Computed values

- Cu2Ga2TeS3 in C2, interstitial H: DFT-HSE06 ε(1+/1-) − E$_v$ 0.97 eV, E$_c$ − ε(1+/1-) 0.80 eV
- Zn3HgSe4 in Fmm2, Aem2 order: DFT-PBEsol total-energy difference E − E(ordered Pmm2) -2.873 meV per atom
- tetragonal Ca$_{10}$Ni$_{29}$H$_{34}$ in P4/mmm: DFT-r2SCAN (remark: the magnetic order is undecided) maximum local magnetic moment 0.84 μ_B, magnetization 0.26 T, abs(P(E$_F$)) 61 %, min(E$_{non}$-FM) − E$_{FM}$ -4 meV per magnetic atom
- hexagonal LaCuSn in P6$_3$/mmc, holes: HSE06 with spin–orbit coupling Seebeck coefficient at 900 K and a carrier concentration of 1e+18 cm⁻³ -23 μV/K, Seebeck coefficient at 900 K and a carrier concentration of 1e+19 cm⁻³ -23 μV/K, Seebeck coefficient at 900 K and a carrier concentration of 1e+20 cm⁻³ -22 μV/K, Seebeck coefficient at 900 K and a carrier concentration of 1e+21 cm⁻³ 3 μV/K
- NiAs(10-10) [P6$_3$/mmc]/AlAs(110) [F-43m] interface: r²SCAN+rVV10 minimum atom–atom distance between film and substrate 2.41 Å, interfacial dipole energy 0.26 eV
- cubic Pt$_6$Ag$_2$B in Fm-3m: DFT-PBEsol minimum optical phonon frequency ω$_{min}$ at the Γ point (imaginary modes negative) 59.55 cm-1, electron-phonon coupling strength λ 0.402, 300 K electron mean free path 8.027 nm
- hexagonal Nd$_5$Si$_3$C in P6$_3$/mcm: DFT-r2SCAN volume-normalised absorption cross-section of a small spherical particle in water over 400–700 nm 16 μm²/μm³, volume-normalised absorption cross-section of a small spherical particle in water over 700–1350 nm 6.5 μm²/μm³
- triclinic C$_{11}$H$_{13}$ClN$_2$O in P-1: r²SCAN+rVV10 E$_{hull}$ 193 meV per atom, cohesive energy (E$_{coh}$) 4.78 eV atom⁻¹, mass density 1.43 g cm⁻³
- orthorhombic barium indate (Ba$_2$In$_2$O$_5$) in Ima2: DFT-r2SCAN κ$_{lat}$ along the a axis at 300 K from the phonon Boltzmann equation in r2SCAN 2.74 W/m-K, lattice contribution to the thermal conductivity along b at 300 K (Boltzmann transport, r2SCAN meta-GGA) 2.64 W/m-K, lattice contribution to the c-axis thermal conductivity at 300 K from Boltzmann transport theory at the r2SCAN level 2.96 W/m-K, phonon MFP at 50% of cumulative κ$_L$ at 300 K from the Boltzmann transport equation with r2SCAN 45.0 nm, isotope-pure κ$_{ph}$ at T = 300 K, averaged over directions (BTE, r2SCAN) 2.78 W/m-K, 4-phonon to total scattering rate ratio for heat-carrying modes (phonon BTE, r2SCAN, 300 K) 7.6 %
- monoclinic Ba$_2$In$_3$Ge in Cm: DFT-r2SCAN ε$_2$^inter(0.5 eV) 25, ε$_2$^inter(0.75 eV) 24, ε$_2$^inter(1 eV) 20, ε$_2$^inter(1.25 eV) 21, ε$_2$^inter(1.5 eV) 19, ε$_2$^inter(2 eV) 20
- Cs2BaCo2O6 in C2/m: r²SCAN+U shifted to the HSE06 gap refractive index at 589 nm normal to the ab plane 1.63, refractive index along the b axis at 589 nm 2.03, index of refraction for a-polarized light (589 nm) 2.23
- monoclinic LiAgPu$_2$S$_4$ in P2/m: DFT-r2SCAN electron band mass 9.80 m_e
- orthorhombic In$_2$SiO$_5$ in Pnnm: DFT-r2SCAN V$_{zz}$(Si) 1.62 ×10²¹ V/m², η$_Q$(Si) 0.16
- orthorhombic ordered Hg$_{0.5}$Cd$_{0.5}$S in Pna2$_1$, In replacing Cd, in the growth limit that most favours this defect: r²SCAN+rVV10 with HSE06 band edges ΔE$_f$(q = +1) with the Fermi energy at the VBM -1.07 eV, ΔE$_f$(q = 0) with the Fermi energy at the VBM 0.25 eV
- monoclinic Rb$_2$PbZn$_2$Se$_4$ in C2/m: r²SCAN+rVV10 shifted to the HSE06 gap calculated onset energy in excess of the band gap E$_g$ 0.67 eV, photon energy at which the direct absorption coefficient reaches 10 μm⁻¹ 3.40 eV, absorption coefficient at 589 nm from direct transitions 0.00 per μm, ideal solar cell efficiency for a 0.5 μm thick absorber with direct absorption only 7.3 %
- triclinic Li$_3$Ga(BO$_3$)$_2$ in P-1, electrons: r²SCAN with spin–orbit coupling Seebeck coefficient at 600 K and a carrier concentration of 1e+18 cm⁻³ -526 μV/K, Seebeck coefficient at 600 K and a carrier concentration of 1e+19 cm⁻³ -330 μV/K, Seebeck coefficient at 600 K and a carrier concentration of 1e+20 cm⁻³ -149 μV/K, Seebeck coefficient at 600 K and a carrier concentration of 1e+21 cm⁻³ -37 μV/K
- Ta5Mn4Ru in P4/mmm: DFT-r2SCAN N(E$_F$) including spin-orbit coupling 0.26 per eV per atom, binding energy per atom relative to free atoms (SOC included) 5.86 eV atom⁻¹
- MgO(100) [Fm-3m] with a GaSb(110) [F-43m] overlayer: r²SCAN+rVV10 with HSE06 band edges VBO (film relative to the substrate) 1.84 eV, CBO (film relative to the substrate) -4.23 eV
- orthorhombic Eu(NH$_3$)(BH$_4$)$_2$ in Pnma: DFT-r2SCAN net magnetic moment μ 0.47 μ_B/atom
- Fe5Ge2 in C2/m, no spin: DFT-PBEsol near-Fermi-level density of states (DOS, window half-width ≈ 0.2 eV) 1.416 states/eV per atom, energy relative to the ferromagnetically initialized state 116.8 meV per Fe atom
- rhombohedral SrHf(BO$_3$)$_2$ in R-3, electrons: HSE06 with spin–orbit coupling Seebeck coefficient at 900 K and a carrier concentration of 1e+18 cm⁻³ -772 μV/K, Seebeck coefficient at 900 K and a carrier concentration of 1e+19 cm⁻³ -574 μV/K, Seebeck coefficient at 900 K and a carrier concentration of 1e+20 cm⁻³ -377 μV/K, Seebeck coefficient at 900 K and a carrier concentration of 1e+21 cm⁻³ -185 μV/K
- TbCo3B2 in P6/mmm: DFT-r2SCAN mean Bader charge on terbium atoms 1.48 e, mean Bader charge on cobalt atoms -0.17 e, mean Bader charge on boron atoms -0.49 e
- monoclinic Tl$_2$BiP$_2$S$_7$ in C2/c: AM05 average volume per atom 27.1 Å3/atom [expt.: volume = 25.30 Å³/atom (175 K, diffraction)]
- orthorhombic PdPt$_2$Zn$_8$ in Immm: DFT-r2SCAN nearest-neighbour bond length d(Pt–Zn) 2.59 Å, nearest-neighbour bond length d(Pd–Zn) 2.60 Å, minimum Zn–Zn interatomic distance 2.65 Å